CaAl₂O₄ (Cmcm); r²SCAN; volume: 9 Å³ per atom [experiment: CaAl2O4 (P21/c): volume 12.76 Å³/atom (diffraction)]
RuFeRhGa (F4̄3m); SevenNet-0 (machine-learned potential); volume: 14 Å³ per atom
Li₄MgPt₂Al (P4̄m2); r²SCAN; volume: 14 Å³ per atom
BaBF₅ (Pmn2₁), (001) biaxial strain, ε = +0.5%; HSE; volume: 14 Å³ per atom
Ba₆SrCa₅ (Cmmm); r²SCAN; volume: 56 Å³ per atom
CdMnSe₂ (Cm); PET-OMat-S (machine-learned potential); volume: 28 Å³ per atom
Cu₂ZnHfSe₃Te (Cm); GGA-PBEsol; volume: 22 Å³ per atom
RbPN2 (C2/c); r²SCAN; volume: 18 Å³ per atom
ZnMo₂O₇ (Pa3̄); r²SCAN; volume: 18 Å³ per atom
HfSTe (R3̄m), at a pressure of 6 GPa; r2SCAN+rVV10; volume: 24 Å³ per atom
Tl3Dy3PaS8 (R-3m); r2SCAN+rVV10; volume: 28 Å³ per atom
CuAlSe₂ (P4₂/m); r²SCAN; volume: 26 Å³ per atom [experiment: CuAlSe2 (I-42d): volume 21.54 Å³/atom (diffraction)]